According to r2SCAN, LaRh3B2 (P6/mmm) has a resistivity at 300 K (a) of 68 μΩ cm and a resistivity at 300 K (c) of 16 μΩ cm.

According to r2SCAN, LaMg2Pd (Cmcm) has a shear modulus of 24.9 GPa, a Young's modulus of 65.1 GPa, a Poisson ratio of 0.31, a density of 5.13 g/cm³, a hydrostatic bulk modulus of 56.0 GPa and a universal anisotropy index of 1.2.

According to r2SCAN, Cd2Nb2S7 (C2/m) has a hole mass (harmonic mean over directions) of 0.758 m_e and a highest zone-centre vibration of the computed cell of 434.2 cm⁻¹.

According to r2SCAN with spin–orbit coupling, n-type conduction in LaF3 (lanthanum fluoride) (P63/mmc) (remark: The electrons are so heavy that they may hop rather than move in bands, which the calculation assumes) has a Seebeck coefficient at 600 K (doping 1e+18 per cm³) of -938 μV/K, a Seebeck coefficient at 600 K (doping 1e+19 per cm³) of -740 μV/K, a Seebeck coefficient at 600 K (doping 1e+20 per cm³) of -541 μV/K and a Seebeck coefficient at 600 K (doping 1e+21 per cm³) of -343 μV/K.

According to r2SCAN+rVV10 with HSE06 band edges, bromine replacing selenium (Br_Se) in HfSe3 (hafnium triselenide) (P21/m) (crystallographic site 2e at (0.74, 0.25, 0.45), synthesis conditions most favoring the defect) (remark: further charges may be stable) has a formation energy with Fermi level at valence band top (charge +1) of 0.42 eV and a formation energy with Fermi level at valence band top (charge 0) of 1.33 eV.

According to r2SCAN, Hf2SiO6 (C2/c) has a volume of 11.7 Å³ per atom.

At the r2SCAN level, Ba2CuTaO6 (Fm-3m) shows a vibrational free energy (50 K) of 55 meV/atom, a vibrational free energy (100 K) of 53 meV/atom, a vibrational free energy (200 K) of 42 meV/atom, a vibrational free energy (298 K) of 23 meV/atom, a vibrational free energy (600 K) of -75 meV/atom and a vibrational free energy (1000 K) of -262 meV/atom.

At the r2SCAN level, Ba8ZrTi7O24 (I4mm) shows a refractive indices for light polarised (across c) of 2.354 and a refractive indices for light polarised (along c) of 2.238.

At the r2SCAN level, Nb2Ge (I4/mmm) shows a calculated band gap of 0.00 eV. Experiment gives Nb2Ge (phase not stated) a band gap of 0 eV (a metal, no gap).

At the r2SCAN+rVV10 and r2SCAN level, Ag2AsPSe4 (P1) shows an electron Frohlich coupling of 0.401, an electron polaron binding of 7.8 meV, an electron polaron mass of 0.50 m_e and a mean longitudinal polar phonon of 20 meV.

At the r2SCAN level, ScRhIrGa (F-43m) shows a plasma frequency of 2.80 eV, a rms Fermi velocity of 6.59 ×10⁵ m/s and a resistivity times mean free path of 44.0 ×10⁻¹⁶ Ω m².

According to r2SCAN, YCu2AgP2 (P-3m1) has a volume of 16.4 Å³ per atom.

At the HSE06 level, the (110) surface of Sr3Al2P4 (C2/c) (ending in Sr over P, from the bulk band edges) shows a surface ionization energy of 3.52 eV.

According to HSE06, SrGa2O4 (strontium gallate) (P21/c) has an electronic permittivity of 3.08, a refractive index of 1.75, a birefringence of 0.037, a reflectance below the gap of 0.075 and an electronic polarisability of 9.65 Å³ per formula unit.

According to HSE06, InSnSbS (R3m) has a calculated band gap of 0.29 eV.

According to WC+SOC, mercury replacing indium (Hg_In) in ZnIn2 (Fm-3m) (1 in every 16 substituted) (remark: doubtful) has a density of states within about 0.4 eV of the Fermi level of 0.351 states/eV per atom.

At the BEEF-vdW level, L12 YPt3 shows a lattice constant a of 4.152 Å. When it is measured, a = 4.076 Å (diffraction).

According to r2SCAN, MgZn3Ge4As8 (P1) (remark: without LO-TO splitting) has a highest zone-center phonon frequency of 316 cm⁻¹.

According to r2SCAN+rVV10, YZrTe3 (P21/m) has a net magnetic moment of 0.00 μB per atom.

According to r2SCAN, Y2FePt9 (P4/mmm) has a mean Bader charge (Y) of 1.80 e, a mean Bader charge (Fe) of 1.06 e and a mean Bader charge (Pt) of -0.52 e.

According to r2SCAN, LaCu2GaSi (P4/nmm) has a wavelength (dip in reflectance) of 420 nm and a reflectance (dip in reflectance) of 44 %.

According to r2SCAN+rVV10, ZnNiTe (R3m) has an exfoliation energy of 23.7 meV/Å², an exfoliation energy of 56 meV/atom, an exfoliation energy from a better stacking of 24.9 meV/Å², a layer states at Fermi level of 0.59 per eV per atom and a layer step in vacuum level of 0.40 eV.

At the r2SCAN+rVV10 shifted to the HSE06 gap level, HgCl (I4/mmm) shows a refractive index at 589 nm (across c) of 2.11 and a refractive index at 589 nm (along c) of 2.75. In experiments on HgCl (I4/mmm), the refractive index is 1.973 (at 589 nm, in the basal plane, 298 K) and the refractive index is 2.6559 (at 589 nm, along c).

According to r2SCAN, GdNiAl (P-62m) has a plasma frequency of 3.22 eV, a rms Fermi velocity of 3.41 ×10⁵ m/s, a resistivity times mean free path of 17.5 ×10⁻¹⁶ Ω m², a lowest plasma frequency of 2.44 eV, a highest plasma frequency of 4.39 eV and a resistivity times mean free path along best axis of 9.66 ×10⁻¹⁶ Ω m².